Computed values

Magnéli phase Ti$_{9}$O$_{17}$, under biaxial strain of +2% in the (010) plane, other dimensions fixed by DFT-HSE06 → computed E$_{g}$ 0.00 eV
Ba2Zn2PSbF2 in P4mm by DFT (LDA) → computed E$_{g}$ 0.00 eV
A15 V$_{3}$Co, +3% [110] uniaxial strain by HSE03 → computed E$_{g}$ 0.00 eV
AgGaSnSe$_{4}$ in I-4 by HSE06+D3 → computed E$_{g}$ 1.88 eV [experiment: AgGaSnSe4 (tetragonal): band gap = 1.7 eV]
Mg$_{3}$Zn$_{2}$S$_{3}$Se$_{2}$ in R3m by DFT-r2SCAN → computed E$_{g}$ 2.63 eV
NiZrSnS$_{3}$ in P2$_{1}$/m by r²SCAN+rVV10 → computed E$_{g}$ 0.31 eV
Cs$_{4}$SrSn$_{3}$Br$_{12}$ in Im-3m by DFT-HSE06 → computed E$_{g}$ 2.01 eV
Ca$_{10}$As$_{2}$S$_{7}$ in C2/m by DFT-HSE06 → computed E$_{g}$ 0.80 eV
B4P2AsSb in R3m by DFT-PBEsol → computed E$_{g}$ 0.27 eV
CsSr$_{4}$(BO$_{3}$)$_{3}$ in Ama2 by DFT-HSE06 → computed E$_{g}$ 6.34 eV
SrCu3O4 in Pm-3n by DFT-r2SCAN → computed E$_{g}$ 0.18 eV
Sc2(SeO3)3·3H2O in R3c by DFT-HSE06 → computed E$_{g}$ 6.31 eV
SrCa2SiO in P4/mmm by DFT-HSE06 → computed E$_{g}$ 0.15 eV
MgBeBN in P63/mmc by DFT-r2SCAN → computed E$_{g}$ 0.00 eV
orthorhombic CsPrF4 in Pnma by r²SCAN+rVV10 (remark: 4f levels left out) → computed E$_{g}$ 7.48 eV
Y3IrO6 in R-3 by DFT-HSE06 → computed E$_{g}$ 3.67 eV
BiCrO$_{3}$ in C2/c by DFT-HSE06 → computed E$_{g}$ 2.92 eV [experiment: band gap = 1.4 eV (monoclinic distorted perovskite, powder, soft X-ray emission and absorption)]
As5P3 in P3m1, +3% uniaxial strain along [11-20], other dimensions held by r²SCAN+D3(BJ) → computed E$_{g}$ 0.00 eV
C11H9N3O2S in P21 by DFT-HSE06 → computed E$_{g}$ 1.71 eV
Ba$_{6}$SiGeO$_{2}$ in I-42m, +1.5% [110] uniaxial strain by mBEEF → computed E$_{g}$ 0.42 eV
Ba$_{2}$CmReO$_{6}$ in Fm-3m by DFT-HSE06 → computed E$_{g}$ 0.54 eV
Pb$_{3}$GeSSe$_{3}$ in Cm, using the Pb$_{3}$SnSSe$_{3}$ cell parameters by DFT-HSE06 → computed E$_{g}$ 1.09 eV
CsKSe in P4/nmm by DFT-HSE06 → computed E$_{g}$ 2.89 eV
YNbON$_{2}$ in Pmc2$_{1}$ by DFT-HSE06 → computed E$_{g}$ 3.22 eV
Ba$_{2}$Co$_{2}$RhAuB$_{4}$ in C222 by DFT-PBEsol → computed E$_{g}$ 0.00 eV
C$_{10}$H$_{10}$O$_{5}$Pb in P-1 by r²SCAN+rVV10 → computed E$_{g}$ 3.78 eV
SrCaF5 in P4/mmm by DFT-r2SCAN → computed E$_{g}$ 0.00 eV
Nb3W5 in Im-3m by DFT-HSE06 → computed E$_{g}$ 0.00 eV
Tl$_{2}$PuSnTe$_{4}$ in P2/m by DFT-HSE06 → computed E$_{g}$ 0.00 eV
Al$_{2}$Se$_{3}$ in Cc by DD-r²SCANH with spin-orbit coupling → computed E$_{g}$ 3.58 eV [experiment: band gap = 3.1 eV]
CaTlH in P4/nmm by DFT-r2SCAN → computed E$_{g}$ 0.00 eV
rhombohedral Cr$_{2}$Se$_{3}$ in R-3, (0001) biaxial strain, ε = -1% by optB86b-vdW → computed E$_{g}$ 0.00 eV